Simulation summary

Task: estimate the DFT-r2SCAN result for Ag14AlSi [Amm2].
Answer: formation energy from the elements 0.05 eV atom⁻¹

Q: What does r²SCAN+rVV10 give for CsKLi2Se2 [P4mm]?
A: The formation energy from the elements is -1.39 eV atom⁻¹.

Q: What does DFT-r2SCAN give for YScZr2N4 [Imma]?
A: The formation energy from the elements is -2.01 eV atom⁻¹.

Q: What does DFT (LDA) give for NaLiMgSe2 [I-4m2]?
A: The formation energy from the elements is -1.14 eV atom⁻¹.

Q: What does r²SCAN+U give for CaSnVF6 [P-31c]?
A: The formation energy from the elements is -3.12 eV atom⁻¹.

Task: estimate the HSE06+D3 result for BiSbTe3 [R3m].
Answer: formation energy from the elements -0.19 eV atom⁻¹

Task: estimate the r²SCAN+D3(BJ)-ATM result for K3RbBeP2 [R3m].
Answer: formation energy from the elements -0.51 eV atom⁻¹

Q: What does DFT-r2SCAN give for Cu2ZnSiSe3S [Cm]?
A: The formation energy from the elements is -0.53 eV atom⁻¹.

Task: estimate the DFT-r2SCAN result for W2ReTc [P42/mmc].
Answer: formation energy from the elements 0.07 eV atom⁻¹

Q: What does DFT-r2SCAN give for AuNbSe2 [P63/mmc]?
A: The formation energy from the elements is -0.69 eV atom⁻¹.

Q: What does DFT-r2SCAN give for Sc12Ni6Au [Im-3]?
A: The formation energy from the elements is -0.39 eV atom⁻¹.

Q: What does DFT-HSE06 give for TaWV2C4 [P3m1] (remark: doubtful: it includes the strain energy of another functional's geometry)?
A: The formation energy from the elements is -0.16 eV atom⁻¹.

Task: estimate the BEEF-vdW result for Sc4CSeS2 [P-1] (remark: doubtful: it includes the strain energy of another functional's geometry).
Answer: formation energy from the elements -1.59 eV atom⁻¹

Q: What does PET-OMat-S+D3(BJ) (machine-learned potential) give for CsKMg2Sb2 [P4mm]?
A: The formation energy from the elements is -0.57 eV atom⁻¹.

Q: What does DFT-r2SCAN give for La4RuGe3 [Pmm2]?
A: The formation energy from the elements is -0.76 eV atom⁻¹.

Q: What does DFT-r2SCAN give for InSnI4 [Pm]?
A: The formation energy from the elements is -0.54 eV atom⁻¹.

Q: What does r²SCAN+rVV10 give for CdBeS2 [Pna21]?
A: The formation energy from the elements is -0.99 eV atom⁻¹.

Task: estimate the MACE-MPA-0 (machine-learned potential) result for Zr3PdZn2 [P4mm].
Answer: formation energy from the elements -0.35 eV atom⁻¹

Q: What does MACE-MPA-0 (machine-learned potential) give for chalcopyrite LiInSe2 [I-42d]?
A: The formation energy from the elements is -0.89 eV atom⁻¹.

Q: What does DFT-r2SCAN give for Hf3TiZn12 [P4/mmm]?
A: The formation energy from the elements is -0.22 eV atom⁻¹.

Q: What does r²SCAN+U give for K2TlPuCl6 [P21/c]?
A: The formation energy from the elements is -2.12 eV atom⁻¹.

Q: What does r²SCAN+U give for CsInNpF6 [P312]?
A: The formation energy from the elements is -3.24 eV atom⁻¹.

Q: What does r²SCAN+rVV10 give for Tl6I3ClF2 [C2/m]?
A: The formation energy from the elements is -1.13 eV atom⁻¹.

Q: What does DFT-r2SCAN give for Pd2NiPtSi2 [P21/m] (4 + 4 superlattice)?
A: The formation energy from the elements is -0.65 eV atom⁻¹.

Task: estimate the DFT (LDA) result for SrCa2In2As4 [P1] (chemically ordered, P1) (remark: doubtful: it includes the strain energy of another functional's geometry).
Answer: formation energy from the elements -0.81 eV atom⁻¹

Q: What does PET-OMat-S (machine-learned potential) give for MnBi2 [Pnnm] (remark: not the ground state)?
A: The formation energy from the elements is 0.23 eV atom⁻¹.

Q: What does SevenNet-0 (machine-learned potential) give for ZnIn2Te2Se2 [C2]?
A: The formation energy from the elements is -0.51 eV atom⁻¹.

Task: estimate the DFT-r2SCAN result for MgFeZn [Imma].
Answer: formation energy from the elements 0.01 eV atom⁻¹

Q: What does DFT-HSE06 give for Hf2Mn2N [Cmmm] (remark: doubtful)?
A: The formation energy from the elements is -0.58 eV atom⁻¹.

Task: estimate the DFT-PBEsol result for Ni3Cu7 [C2/m].
Answer: formation energy from the elements 0.01 eV atom⁻¹

Task: estimate the BEEF-vdW result for La2Ni2Zn [Immm].
Answer: formation energy from the elements -0.39 eV atom⁻¹

Task: estimate the optB88-vdW result for zinc diarsenide [P21/c].
Answer: formation energy from the elements -0.15 eV atom⁻¹
When it is measured, the formation enthalpy is -73.61 kJ/mol (emf of a molten-salt cell).